DFT results

Measurements on AlN (P63mc) find a refractive index of 2.2 (at 400 nm, in the basal plane, 300 K) and a refractive index of 2.2 (at 589 nm, along c). AlN (space group P4₂/mnm, tetragonal) was studied in r2SCAN shifted to the HSE06 gap, where its no(589 nm) equals 2.01 and its c-axis refractive index at 589 nm equals 1.98.
Within r2SCAN+rVV10 shifted to the HSE06 gap, BaPrAgSe₂S (space group Cmcm, orthorhombic) is found to have a n (E ∥ a, λ = 589 nm) of 2.80, a b-axis refractive index at 589 nm of 2.72 and a c-axis refractive index at 589 nm of 2.72.
LaCuF₅ (space group C2/c, monoclinic) was studied in r2SCAN shifted to the HSE06 gap, where its b-axis refractive index at 589 nm equals 1.45, its refractive index along a* (λ = 589 nm) equals 1.49 and its c-axis refractive index at 589 nm equals 1.50.
Within r2SCAN+rVV10 shifted to the HSE06 gap, C₁₄H₁₂Br₂O₂ (space group P1̄, triclinic) is found to have a RI at 589 nm (vibration direction 35° from a) of 1.59, a refractive index at 589 nm for light polarized nearly perpendicular to the ab plane of 2.09 and a real part of the refractive index at 589 nm with the electric field 53° off the b axis of 2.16.
La₃CuSe₆ (space group P2₁/m, monoclinic) was studied in r2SCAN+rVV10 shifted to the HSE06 gap, where its refractive index at 589 nm nearly normal to the bc plane equals 2.93, its index of refraction at 589 nm for light polarized 6° from the c-axis equals 2.98 and its b-axis refractive index at 589 nm equals 6.79.
Within r2SCAN+rVV10 shifted to the HSE06 gap, vacancy-ordered double perovskite Rb₂TeI₆ (space group P4/mnc, tetragonal) is found to have a no(589 nm) of 3.19 and a c-axis refractive index at 589 nm of 3.01.
CuMg(SeO4)2 (space group P21/c) was studied in r2SCAN shifted to the HSE06 gap, where its refractive index at 589 nm nearly normal to the bc plane equals 1.74, its b-axis refractive index at 589 nm equals 1.76 and its index of refraction at 589 nm for light polarized 3° from the c-axis equals 1.80.
K2InPu3O12 (space group C2) was studied in r2SCAN shifted to the HSE06 gap, where its RI at 589 nm (vibration direction 28° from a) equals 2.18, its index of refraction at 589 nm for light polarized 60° from the c-axis equals 2.39 and its b-axis refractive index at 589 nm equals 3.02.
CH₈CuN₂O₅P₂ (space group C2/c, monoclinic) was studied in r2SCAN+rVV10 shifted to the HSE06 gap, where its index of refraction at 589 nm for light polarized 39° from the c-axis equals 1.61, its b-axis refractive index at 589 nm equals 1.66 and its RI at 589 nm (vibration direction 48° from a) equals 1.66.
Within r2SCAN shifted to the HSE06 gap, CsKCaF₄ (space group I4mm, tetragonal) is found to have a no(589 nm) of 1.45 and a c-axis refractive index at 589 nm of 1.46.
Within r2SCAN+rVV10 shifted to the HSE06 gap, C₉H₈N₂S (space group P4₃, tetragonal) is found to have a no(589 nm) of 1.97 and a c-axis refractive index at 589 nm of 2.02.
Within r2SCAN+U shifted to the HSE06 gap, Ag₂MnAuCl₈ (space group P1̄, triclinic) is found to have an index of refraction at 589 nm for light polarized 41° from the c-axis of 1.75, a RI at 589 nm (vibration direction 39° from a) of 3.06 and a real part of the refractive index at 589 nm with the electric field 32° off the b axis of 3.23.